Measurements on ZrGeO4 (I41/a) find a bulk modulus of 238 GPa (high-pressure angle-dispersive powder X-ray diffraction). According to r²SCAN, ZrGeO4 (I41/amd) has a bulk modulus K of 212 GPa.
According to r2SCAN with HSE06 band edges, a Si-for-B substitution (Si<sub>B</sub>) in monoclinic NdB<sub>3</sub>O<sub>6</sub> (C2/c, monoclinic) (at (0.23, 0.43, 0.08), Wyckoff 8f, defect E<sub>form</sub> minimized over allowed chemical potentials) has a formation energy at the VBM for charge state +1 of -2.97 eV, a formation energy at the VBM for charge state 0 of 2.47 eV and a formation energy at the VBM for charge state -1 of 6.43 eV.
According to r²SCAN, orthorhombic Pt<sub>7</sub>Ag<sub>5</sub> (Pmm2, orthorhombic) has a rigidity modulus of 57.1 GPa, an E of 155 GPa, a Poisson ratio of 0.36, a ρ of 16.5 g/cm³, a bulk modulus (K) of 185 GPa and an A^U of 0.72.
At the MN15-L level, monoclinic Sc<sub>2</sub>InYN<sub>4</sub> (P2/m, monoclinic) shows a hole effective mass (harmonic mean over directions) of 0.452 m_0.
At the LDA level, cubic Sc<sub>6</sub>TaSbO<sub>2</sub> (Fm-3m, cubic) shows a N(E) within ~0.2 eV of E<sub>F</sub> of 1.104 states/eV per atom.
At the PBEsol level, TaNbCo10 (C2/m) shows a N(E) within ~0.4 eV of E<sub>F</sub> of 1.139 states/eV per atom, a spin polarisation in the vicinity of the Fermi level of -32.54 %, a Hill shear modulus of 113.9 GPa, a Young's modulus E in the Hill approximation of 295.5 GPa, a highest Γ-point phonon frequency of the simulation cell of 282.4 1/cm and a maximum atom-resolved spin moment of 1.244 μ_B.
At the r²SCAN level, L12 PuPt<sub>3</sub> shows a Pu 6d PDOS per atom integrated over occupied states of 2.8, an occupied Pu 6d band center relative to the Fermi level of -4.07 eV, a Pu 5f PDOS per atom integrated over occupied states of 5.1, an occupied Pu 5f band center relative to the Fermi level of -1.63 eV, a Pt 5d PDOS per atom integrated over occupied states of 8.9 and an occupied Pt 5d band center relative to the Fermi level of -3.44 eV.
According to r²SCAN, tetragonal La<sub>2</sub>CoRh<sub>4</sub>P<sub>3</sub> (P-4m2, tetragonal) has a plasma frequency of 2.57 eV, a square root of the mean-square Fermi velocity of 2.72 ×10⁵ m/s, a ρ<sub>0</sub> × λ of 23.2 ×10⁻¹⁶ Ω m², a lowest Drude plasma frequency of 1.46 eV, a maximum Drude plasma frequency of 2.97 eV and a resistivity × MFP along the best axis of 17.9 ×10⁻¹⁶ Ω m².
According to r²SCAN, tetragonal LaAlZrO<sub>5</sub> (P4/nmm, tetragonal) has a volume per atom of 13 Å^3/atom.
According to r²SCAN, rhombohedral Sr<sub>3</sub>Pd<sub>7</sub>Al<sub>2</sub> (R-3m, rhombohedral) has a Pd 4d PDOS per atom integrated over occupied states of 9.5, an occupied Pd 4d band center relative to the Fermi level of -3.07 eV, an Al 3p PDOS per atom integrated over occupied states of 2.1 and an occupied Al 3p band center relative to the Fermi level of -3.50 eV.
According to HSE06, orthorhombic K<sub>2</sub>OsCOBr<sub>5</sub> (Pnma, orthorhombic) has a maximum magnitude of the atomic-sphere moment μ(Os) of 0.45 μ_B.
According to r2SCAN+U, monoclinic LaV(PO<sub>4</sub>)<sub>2</sub> (C2, monoclinic) has an average vanadium spin moment with its induced spin polarisation included of 2 μ_B.